We ran DFT (r2SCAN) on NbW2MoB4 (space group #38) and found that its C44 is 236 GPa, its C55 is 213 GPa and its C66 is 266 GPa.
We ran r²SCAN+rVV10 on TaS2 (space group #166) and found that its C11 is 179 GPa, its C12 is 38.9 GPa, its C13 is 10.5 GPa, its C33 is 47.5 GPa and its C44 is 8.8 GPa.
We ran DFT (r2SCAN) on Tl-2201 (Tl2Ba2CuO6) (space group #139) and found that its C11 is 138 GPa, its C12 is 52.4 GPa, its C13 is 58.1 GPa, its C33 is 131 GPa, its C44 is 39.8 GPa and its C66 is 48.1 GPa.
When the point defect Vac_O in B-Ta2O5 (space group #15) (site 8f at 0.11 0.45 0.97) is calculated with hybrid DFT (HSE06) (remark: further charges may be stable), the (+/2+) level relative to the valence band maximum is 4.00 eV, the (+/2+) level's depth below the conduction band minimum is 0.70 eV, the (0/+) level relative to the valence band maximum is 4.34 eV and the (0/+) level's depth below the conduction band minimum is 0.36 eV.
We ran hybrid DFT (HSE06) on Ga3Al2Bi5 (space group I-4m2) and found that its ΔEf is -0.03 eV/atom.
We ran DFT (r2SCAN) on amorphous Si0.8P0.2O2.1 (remark: a learned potential made the glass) and found that its ε(0) is 3.956.
We ran MS0 on Co2C (space group #162) and found that its mean density of states in a window of roughly ±0.2 eV centred on EF is 0.915 states/eV per atom.
When the point defect Vac_O in C11H13ClN2O2 (space group #4) (site 2a at 0.41 0.95 0.15, in equilibrium with the phases into which the crystal would decompose) is calculated with r²SCAN+rVV10 with HSE06 band edges, the E_f(q = 0, EF = E_VBM) is 0.46 eV and the E_f(q = -1, EF = E_VBM) is 4.36 eV.
We ran DFT (r2SCAN) on Ba2AuGa4Ge3 (space group #115) and found that its L* is 79, its color coordinate a* is 2, its b* value is -2 and its C* is 3.
When Rh3Pt3Au2Zn4 (space group #139) is calculated with DFT (PBEsol), the frequency of the lowest Γ-point optical mode (negative values denote imaginary frequencies) is 73.14 1/cm.
When SrCoAs2O7 (space group #14) is calculated with hybrid DFT (HSE06), the maximum absolute site-projected moment within Co spheres is 2.59 Bohr magnetons.
We ran r²SCAN+rVV10 shifted to the HSE06 gap on CsLiSeCl6 (space group #149) and found that its lowest photon energy with direct absorption coefficient α_dir ≥ 1 μm⁻¹ is 3.98 eV, its theoretical absorption threshold measured from the band-gap energy is 0.08 eV, its lowest photon energy with direct absorption coefficient α_dir ≥ 10 μm⁻¹ is 3.98 eV, its optical absorption coefficient for vertical transitions at a wavelength of 589 nm is 0.00 per μm and its ideal solar cell efficiency η (thickness L = 0.5 μm, direct absorption) is 0.0 %.
When ScHf3Ti2 (space group #38) is calculated with hybrid DFT (HSE06), the polycrystalline longitudinal sound velocity is 4.595 km s⁻¹, the transverse sound velocity vt of the polycrystalline aggregate is 2.692 km s⁻¹ and the elastic Debye temperature θD is 321.5 K.
When La2Ir3AgGa4 (space group #115) is calculated with DFT (r2SCAN), the unscreened free-electron (Drude) plasma energy is 3.84 eV, the unscreened plasma energy (minimum over polarisation directions) is 2.22 eV, the lowest bulk plasmon energy is 13.60 eV, the plasmonic quality factor −ε1/ε2 at 633 nm is 0.05, the solar absorptance αs (opaque) is 39 % and the visible light transmittance of a 10 nm film is 26 %.
When the point defect Vac_In⁰ (next to 3 As and 1 P) in In2Ga2PAs3 (space group #6) (32-atom cell) is calculated with DFT-LDA (remark: doubtful), the net magnetic moment of the simulation cell (spin only) is 0.000 Bohr magnetons and the highest spin moment of any atom is 0.000 Bohr magnetons.
We ran HSE06 + spin-orbit coupling on valence-band holes in AgTiVO5 (space group #15) (remark: The holes are so heavy that they may hop rather than move in bands, which the calculation assumes) and found that its thermoelectric power at 300 K and a carrier density of 1e+18 cm⁻³ is 762 uV/K, its thermoelectric power at 300 K and a carrier density of 1e+19 cm⁻³ is 563 uV/K, its thermoelectric power at 300 K and a carrier density of 1e+20 cm⁻³ is 365 uV/K and its thermoelectric power at 300 K and a carrier density of 1e+21 cm⁻³ is 162 uV/K.
We ran r²SCAN+rVV10 with HSE06 band edges on the CaNb2O4(100)/PbS(100) heterojunction and found that its valence-band offset (CaNb2O4 minus PbS) is 0.34 eV.
When BaSn6Bi2 (space group #12) is calculated with r²SCAN+rVV10, the C11 is 61.5 GPa, the C12 is 25.2 GPa, the C13 is 15.8 GPa, the C22 is 71.6 GPa, the C23 is 25.2 GPa and the C33 is 54.5 GPa.
We ran DFT (r2SCAN) on Ti3NiBi (space group #11) and found that its N(EF) is 0.56 per eV per atom.
We ran DFT (PBEsol) on AgTaF6 (space group #132) (remark: without LO-TO splitting) and found that its top zone-centre optical mode is 676 1/cm.
When a configurationally random alloy of CdxRh1−xSe (x = 0.625) (space group #186) is calculated with r²SCAN+rVV10 (remark: The cell didn't keep the structure that is given, since its atoms moved up to 0.9 Å from their sites, so its values are those of a distorted form), the average magnitude of the local Rh spin moment (atomic spheres) is 0.08 Bohr magnetons.
We ran DFT (r2SCAN) on TlNbV2O8 (space group #62) and found that its b-axis electron effective mass is 1.2 m₀, its electron effective mass along c is 3.1 m₀ and its me* along a is 17 m₀.
When CaTi3Bi4 (space group Fmmm) is calculated with r²SCAN+D3(BJ), the mean density of states in a window of roughly ±0.4 eV centred on EF is 0.441 states/eV per atom.
As measured, K3NaFeCl6 (phase not stated) has a refractive index of 1.589. As measured, K3NaFeCl6 (rinneite, R-3c) has a size of the birefringence of 0.001 (single crystal, at 589 nm). When K3NaFeCl6 (space group #12) is calculated with hybrid DFT (HSE06), the ε_inf is 2.39, the index of refraction (n) is 1.55, the birefringence is 0.007, the below-gap reflectance is 0.046 and the high-frequency polarizability α∞ is 23.4 Å³ per formula unit.
We ran DFT (r2SCAN) on LiSbS2 (space group #15) and found that its electron effective mass is 0.28 m₀.
When Ti5WZn2 (space group #139) is calculated with DFT (r2SCAN), the bulk modulus K is 129 GPa.
We ran DFT (r2SCAN) on Rb2BaNb2O7 (space group #12) and found that its me* along a is 0.38 m₀ and its b-axis electron effective mass is 0.44 m₀.
When Sr2YRuO6 (P21/c) is measured, the Curie-Weiss temperature is -292 K. We ran DFT (r2SCAN) on Sr2YRuO6 (space group #225) and found that its Curie–Weiss temperature is -348 K.
We ran DFT (r2SCAN) on La2Al2GeS8 (space group Cmc21) (remark: signs depend on the cell's orientation) and found that its r33^ion is -0.78 pm/V, its r13^ion is 1.16 pm/V, its r42^ion is 0.84 pm/V, its r23^ion is 0.76 pm/V and its r51^ion is 0.34 pm/V.
When SrAu2Ge2 (space group #139) is calculated with DFT (PBEsol), the mean density of states in a window of roughly ±0.2 eV centred on EF is 0.457 states/eV per atom, the unscreened plasma energy averaged over polarisation directions is 6.182 eV, the ωp (basal plane) is 6.923 eV, the ⟨ρλ⟩ (orientational average) is 11.33 10⁻¹⁶ Ω m², the ab-plane ρ × λ is 9.146 10⁻¹⁶ Ω m² and the ρλ figure of merit for c-axis transport is 21.65 10⁻¹⁶ Ω m².
We ran DFT (r2SCAN) on MnBe2 (space group #194) and found that its bulk modulus K is 104 GPa.
When Fr3PdH5 (space group #127) is calculated with r²SCAN + spin-orbit coupling, the VB spin splitting is 0.00 meV, the valence-band spin-splitting coefficient α is 0.00 eV Å, the conduction-band spin splitting is 0.00 meV and the spin-splitting coefficient αCB is 0.00 eV Å.